## TaO(AsO₄) in C2
r2SCANh results
calculated minimum direct band gap: 5.41 eV
density: 6.45 g/cm3
energy relative to competing phases: 24 meV per atom

## MgWO₄ in I4₁/amd
hybrid DFT (HSE06) results
calculated minimum direct band gap: 6.07 eV
calculated band gap with SOC: 6.06 eV
calculated smallest same-k valence-to-conduction gap with SOC: 6.06 eV
measured: MgWO4 (wolframite, monoclinic, P2/c): band gap = 4.06 eV

## MgIn₂N₂ in R3̄m
hybrid DFT (HSE06) results
calculated minimum direct band gap: 1.13 eV

## PbBiAsF₂ in R3m
hybrid DFT (HSE06) results
calculated minimum direct band gap: 0.35 eV